formula & symmetry & case & functional & remark & result & expt. \\
\hline
spinel In₂MgS₄ & - & - & r2SCAN & - & average on-site force constant of Mg 95 N/m; average on-site force constant of In 126 N/m; average on-site force constant of S 120 N/m & - \\
orthorhombic VCu₃Te₂Se₂ & No. 35 & holes & r²SCAN+SOC & The undoped crystal's own electrons and holes change the coefficient by 10 μV/K or more up to 10¹⁸ per cm³ at 600 K and up to 10¹⁹ at 900 K, and the second set's often at heavier doping and lower temperature too. Those values hang on the gap, and on giving electrons and holes the same relaxation time. r2SCAN usually makes a gap too narrow & Seebeck coefficient (1e+18 cm⁻³ doping, 600 K) 500 uV/K; Seebeck coefficient (1e+19 cm⁻³ doping, 600 K) 331 uV/K; Seebeck coefficient (1e+20 cm⁻³ doping, 600 K) 175 uV/K; Seebeck coefficient (1e+21 cm⁻³ doping, 600 K) 90 uV/K & - \\
ScAgSn & P63mc & - & r2SCAN & - & average volume per atom 21.5 Å³ per atom & ScAgSn (P-62m): volume 20.94 Å³/atom (293 K, diffraction) \\
orthorhombic FeNb₂ & No. 47 & - & PBEsol & - & highest magnetic moment on any atom 1.16 Bohr magnetons; volume magnetization μ0M 0.20 T; modulus of the electron spin polarization P(EF) 18 %; energy gain of the FM state over the most stable alternative spin configuration 11 meV per magnetic atom & - \\
hexagonal La₂O₂S & - & - & r2SCAN & - & electron Fröhlich parameter αe 2.32; stabilisation energy of the electron polaron 131 meV; electron polaron effective mass 1.6 m0; Frohlich coupling strength for holes 3.14; h⁺ polaron binding energy 179 meV; hole polaron effective mass 4.1 m0 & - \\
monoclinic Cu₆Pt₃Pd & No. 11 & - & r2SCAN & - & ρλ figure of merit along the worst transport axis 12.3 ×10⁻¹⁶ Ω m² & - \\
rhombohedral LuNaPo₂ & No. 166 & - & optB88-vdW & - & lowest Γ-point phonon frequency excluding acoustic modes (imaginary reported as negative) 70.08 cm^-1 & - \\
trigonal ScGe₂SbSe₅ & No. 156 & - & rVV10 & - & average volume per atom 26.0 Å³ per atom & - \\